When BaFe2Se3 (Pnma) is measured, the bulk modulus is 33 GPa (powder, synchrotron X-ray diffraction in a diamond anvil cell with helium). When BaFe2Se3 (space group Pmc21) is calculated with r2SCAN+rVV10, the modulus of elasticity in shear is 20.1 GPa, the Young's modulus of elasticity is 51.8 GPa, the Poisson's coefficient ν is 0.29, the density is 5.44 g cm⁻³, the inverse volume compressibility is 38.9 GPa and the universal elastic anisotropy index is 0.31.

We ran r2SCAN+U on ScTi2VO6 (space group P1) and found that its average phonon frequency of the Sc atoms is 285 cm^-1, its average phonon frequency of the Ti atoms is 294 cm^-1, its average phonon frequency of the V atoms is 253 cm^-1 and its average phonon frequency of the O atoms is 429 cm^-1.